First-principles data

1. cubic Sr6GeO8 [Fm-3m], T = 300 K: DFT-r2SCAN κph 4.1 W m-1 K-1, κL (isotopically pure) 4.1 W m-1 K-1, lattice thermal conductivity including grain-boundary scattering (100 nm grains) 2.7 W m-1 K-1, lattice thermal diffusivity (D_lat) 1.9 mm²/s, heat capacity at constant volume (Cv) 2.14 MJ/(m³ K), heat-capacity-weighted anharmonic linewidth-to-frequency ratio in percent 4.8
2. monoclinic IrLiNa2O4 [P2/m], T = 300 K: DFT-r2SCAN a-axis phonon thermal conductivity κph 3.9 W m-1 K-1, κL along b 14 W m-1 K-1, lattice part of the thermal conductivity along c 4.5 W m-1 K-1
3. IrSe2F [C2/m], at 600 K: DFT-r2SCAN a-axis phonon thermal conductivity κph 9.2 W m-1 K-1, κL along b 4.9 W m-1 K-1, lattice part of the thermal conductivity along c 7.4 W m-1 K-1
4. Na2ZnSn2S6 [Fdd2], at 300 K: r2SCAN+rVV10 κph 0.58 W m-1 K-1, κL (isotopically pure) 0.59 W m-1 K-1, lattice thermal conductivity including grain-boundary scattering (100 nm grains) 0.52 W m-1 K-1, lattice thermal diffusivity (D_lat) 0.39 mm²/s, heat capacity at constant volume (Cv) 1.51 MJ/(m³ K), heat-capacity-weighted anharmonic linewidth-to-frequency ratio in percent 5.9
5. tetragonal ordered In0.5Al0.5N [I-42d], T = 300 K: DFT-r2SCAN a-axis phonon thermal conductivity κph 58 W m-1 K-1, κL along b 58 W m-1 K-1, lattice part of the thermal conductivity along c 52 W m-1 K-1
6. orthorhombic kappa-Ga2O3, T = 300 K: DFT-r2SCAN a-axis phonon thermal conductivity κph 3.5 W m-1 K-1, κL along b 3.1 W m-1 K-1, lattice part of the thermal conductivity along c 2.2 W m-1 K-1; vs experimental value: Ga2O3 (Pna21): thermal conductivity = 3.2 W/(m K) (film, 320 nm, 295 K, time-domain thermoreflectance), thermal conductivity = 2.26 W/(m K) (film, 689 nm, along c, 293 K, frequency-domain thermoreflectance)
7. tetragonal Ta3B2 [P4/mbm], T = 600 K: DFT-r2SCAN (remark: metallic, and in good metals electrons carry most of the heat; by r2SCAN, their part is 79 W/(m K) at 300 K; the lattice part leaves out scattering by electrons, so may be too high) a-axis phonon thermal conductivity κph 58 W m-1 K-1, κL along b 58 W m-1 K-1, lattice part of the thermal conductivity along c 81 W m-1 K-1
8. cubic ordered Mg0.75Hg0.25Te [P-43m], T = 300 K: r2SCAN+rVV10 κph 2.2 W m-1 K-1, κL (isotopically pure) 2.3 W m-1 K-1, lattice thermal conductivity including grain-boundary scattering (100 nm grains) 1.5 W m-1 K-1, lattice thermal diffusivity (D_lat) 1.9 mm²/s, heat capacity at constant volume (Cv) 1.17 MJ/(m³ K), heat-capacity-weighted anharmonic linewidth-to-frequency ratio in percent 1.9
9. orthorhombic HfEuS3 [Pnma], T = 600 K: DFT-r2SCAN a-axis phonon thermal conductivity κph 1.4 W m-1 K-1, κL along b 1.2 W m-1 K-1, lattice part of the thermal conductivity along c 1.1 W m-1 K-1
10. Y4TiSi2O9F6 [Cmcm], at 600 K: DFT-r2SCAN κph 2.5 W m-1 K-1, κL (isotopically pure) 2.5 W m-1 K-1, lattice thermal conductivity including grain-boundary scattering (100 nm grains) 2.2 W m-1 K-1, lattice thermal diffusivity (D_lat) 0.85 mm²/s, heat capacity at constant volume (Cv) 3.00 MJ/(m³ K), heat-capacity-weighted anharmonic linewidth-to-frequency ratio in percent 4.2
11. trigonal InSiO3 [P-31m], T = 600 K: DFT-r2SCAN κph 11 W m-1 K-1, κL (isotopically pure) 11 W m-1 K-1, lattice thermal conductivity including grain-boundary scattering (100 nm grains) 5.6 W m-1 K-1, lattice thermal diffusivity (D_lat) 4.0 mm²/s, heat capacity at constant volume (Cv) 2.75 MJ/(m³ K), heat-capacity-weighted anharmonic linewidth-to-frequency ratio in percent 2.2
12. monoclinic RuFeTe4 [P2/m], T = 600 K: DFT-r2SCAN κph 8.9 W m-1 K-1, κL (isotopically pure) 9.3 W m-1 K-1, lattice thermal conductivity including grain-boundary scattering (100 nm grains) 6.0 W m-1 K-1, lattice thermal diffusivity (D_lat) 4.8 mm²/s, heat capacity at constant volume (Cv) 1.84 MJ/(m³ K), heat-capacity-weighted anharmonic linewidth-to-frequency ratio in percent 0.81
13. monoclinic NpNa5O6 [C2/m], T = 300 K: DFT-r2SCAN κph 2.7 W m-1 K-1, κL (isotopically pure) 2.7 W m-1 K-1, lattice thermal conductivity including grain-boundary scattering (100 nm grains) 2.1 W m-1 K-1, lattice thermal diffusivity (D_lat) 1.0 mm²/s, heat capacity at constant volume (Cv) 2.70 MJ/(m³ K), heat-capacity-weighted anharmonic linewidth-to-frequency ratio in percent 5.6
14. triclinic SnVO5P [P-1], T = 600 K: r2SCAN+U κph 1.5 W m-1 K-1, κL (isotopically pure) 1.5 W m-1 K-1, lattice thermal conductivity including grain-boundary scattering (100 nm grains) 1.4 W m-1 K-1, lattice thermal diffusivity (D_lat) 0.52 mm²/s, heat capacity at constant volume (Cv) 2.91 MJ/(m³ K), heat-capacity-weighted anharmonic linewidth-to-frequency ratio in percent 6.0
15. rhombohedral WMg3O6 [R-3], T = 300 K: DFT-r2SCAN a-axis phonon thermal conductivity κph 3.8 W m-1 K-1, κL along b 3.8 W m-1 K-1, lattice part of the thermal conductivity along c 3.4 W m-1 K-1
16. monoclinic ZnGeAsP [Cc], T = 600 K: DFT-r2SCAN a-axis phonon thermal conductivity κph 10 W m-1 K-1, κL along b 9.4 W m-1 K-1, lattice part of the thermal conductivity along c 10 W m-1 K-1
17. orthorhombic GaSCl [Pmn21], T = 300 K: r2SCAN+rVV10 κph 3.3 W m-1 K-1, κL (isotopically pure) 3.4 W m-1 K-1, lattice thermal conductivity including grain-boundary scattering (100 nm grains) 2.7 W m-1 K-1, lattice thermal diffusivity (D_lat) 2.1 mm²/s, heat capacity at constant volume (Cv) 1.59 MJ/(m³ K), heat-capacity-weighted anharmonic linewidth-to-frequency ratio in percent 1.5
18. hexagonal AlSr3N3 [P63/m], T = 600 K: DFT-r2SCAN a-axis phonon thermal conductivity κph 2.2 W m-1 K-1, κL along b 2.2 W m-1 K-1, lattice part of the thermal conductivity along c 3.4 W m-1 K-1
19. chalcopyrite ZnSnN2 [I-42d], at 600 K: DFT-r2SCAN a-axis phonon thermal conductivity κph 21 W m-1 K-1, κL along b 21 W m-1 K-1, lattice part of the thermal conductivity along c 24 W m-1 K-1
20. tetragonal Fe2Sr2OSe2F2 [I4/mmm], T = 300 K: DFT-r2SCAN a-axis phonon thermal conductivity κph 4.7 W m-1 K-1, κL along b 4.7 W m-1 K-1, lattice part of the thermal conductivity along c 2.1 W m-1 K-1
21. monoclinic ScCsGeS3 [P21/m], T = 600 K: r2SCAN+rVV10 a-axis phonon thermal conductivity κph 0.59 W m-1 K-1, κL along b 1.6 W m-1 K-1, lattice part of the thermal conductivity along c 0.65 W m-1 K-1
22. rhombohedral NiF3 [R-3], T = 300 K: r2SCAN+U a-axis phonon thermal conductivity κph 10 W m-1 K-1, κL along b 10 W m-1 K-1, lattice part of the thermal conductivity along c 15 W m-1 K-1
23. tetragonal TiMnGeO6 [P42nm], T = 300 K: r2SCAN+U κph 18 W m-1 K-1, κL (isotopically pure) 19 W m-1 K-1, lattice thermal conductivity including grain-boundary scattering (100 nm grains) 11 W m-1 K-1, lattice thermal diffusivity (D_lat) 6.0 mm²/s, heat capacity at constant volume (Cv) 3.02 MJ/(m³ K), heat-capacity-weighted anharmonic linewidth-to-frequency ratio in percent 1.4
24. tetragonal AlZn2CuSe4 [I-42m], T = 600 K: DFT-r2SCAN a-axis phonon thermal conductivity κph 3.6 W m-1 K-1, κL along b 3.6 W m-1 K-1, lattice part of the thermal conductivity along c 3.8 W m-1 K-1